Task: estimate the Boltzmann equation in PET-MAD, on a structure that the potential relaxed and DFT didn't result for Cu3VSe4 (#215) (temperature: 300, grain: 50).
Answer: MLIP-BTE ⟨κ_lat⟩ at 300 K 6.74 W m⁻¹ K⁻¹, κ_ph at 300 K along the most thermally conductive direction, from the BTE using a machine learning potential (MLP) 6.74 W m⁻¹ K⁻¹, κ_L along the lowest-κ direction at 300 K (MLIP, BTE) 6.74 W m⁻¹ K⁻¹, κ_L,max/κ_L,min at 300 K (MLIP, BTE) 1.00, average lattice thermal conductivity without isotope scattering at 300 K from the Boltzmann transport equation with a machine-learned interatomic potential 6.84 W m⁻¹ K⁻¹ and mean relative phonon linewidth at 300 K (BTE, machine-learning potential) 1.55 %
Measurements on Cu3VSe4 (P-43m) find a thermal conductivity of 7.07 W/(m K) (polycrystal, 99% dense, 323 K, less the electrons' part, laser flash with Dulong-Petit heat capacity).

Task: estimate the Boltzmann equation in PET-MAD, on a structure that the potential relaxed and DFT didn't result for KGa3SnP4 (#156) (temperature: 300).
Answer: MLIP-BTE ⟨κ_lat⟩ at 300 K 10.33 W m⁻¹ K⁻¹, κ_ph at 300 K along the most thermally conductive direction, from the BTE using a machine learning potential (MLP) 13.91 W m⁻¹ K⁻¹, κ_L along the lowest-κ direction at 300 K (MLIP, BTE) 3.17 W m⁻¹ K⁻¹, κ_L,max/κ_L,min at 300 K (MLIP, BTE) 4.39, average lattice thermal conductivity without isotope scattering at 300 K from the Boltzmann transport equation with a machine-learned interatomic potential 10.92 W m⁻¹ K⁻¹ and mean relative phonon linewidth at 300 K (BTE, machine-learning potential) 0.75 %

Q: What does Boltzmann equation in PET-MAD, on a structure that the potential relaxed and DFT didn't give for cubic BAs (F-43m) (temperature: 300)?
A: The MLIP-BTE ⟨κ_lat⟩ at 300 K is 1215.16 W m⁻¹ K⁻¹, the κ_ph at 300 K along the most thermally conductive direction, from the BTE using a machine learning potential (MLP) is 1215.16 W m⁻¹ K⁻¹, the κ_L along the lowest-κ direction at 300 K (MLIP, BTE) is 1215.16 W m⁻¹ K⁻¹, the κ_L,max/κ_L,min at 300 K (MLIP, BTE) is 1.00, the average lattice thermal conductivity without isotope scattering at 300 K from the Boltzmann transport equation with a machine-learned interatomic potential is 1384.24 W m⁻¹ K⁻¹ and the mean relative phonon linewidth at 300 K (BTE, machine-learning potential) is 0.03 %.
Experiment gives it a thermal conductivity of 1180 W/(m K) (zincblende, single crystal, 298 K, isotopically pure 11B, highest of many spots, time-domain thermoreflectance).

Q: What does Boltzmann equation in PET-MAD, on a structure that the potential relaxed and DFT didn't give for Cd4SnP2Se3 (#119) (temperature: 300)?
A: The MLIP-BTE ⟨κ_lat⟩ at 300 K is 6.26 W m⁻¹ K⁻¹, the κ_ph at 300 K along the most thermally conductive direction, from the BTE using a machine learning potential (MLP) is 6.88 W m⁻¹ K⁻¹, the κ_L along the lowest-κ direction at 300 K (MLIP, BTE) is 5.02 W m⁻¹ K⁻¹, the κ_L,max/κ_L,min at 300 K (MLIP, BTE) is 1.37, the average lattice thermal conductivity without isotope scattering at 300 K from the Boltzmann transport equation with a machine-learned interatomic potential is 6.40 W m⁻¹ K⁻¹ and the mean relative phonon linewidth at 300 K (BTE, machine-learning potential) is 2.10 %.

Task: estimate the Boltzmann equation in PET-OMat, on a structure that the potential relaxed and DFT didn't result for Mn5O8 (#12) (temperature: 300).
Answer: MLIP-BTE ⟨κ_lat⟩ at 300 K 8.55 W m⁻¹ K⁻¹, κ_ph at 300 K along the most thermally conductive direction, from the BTE using a machine learning potential (MLP) 9.99 W m⁻¹ K⁻¹, κ_L along the lowest-κ direction at 300 K (MLIP, BTE) 5.83 W m⁻¹ K⁻¹, κ_L,max/κ_L,min at 300 K (MLIP, BTE) 1.71, average lattice thermal conductivity without isotope scattering at 300 K from the Boltzmann transport equation with a machine-learned interatomic potential 8.56 W m⁻¹ K⁻¹ and mean relative phonon linewidth at 300 K (BTE, machine-learning potential) 1.36 %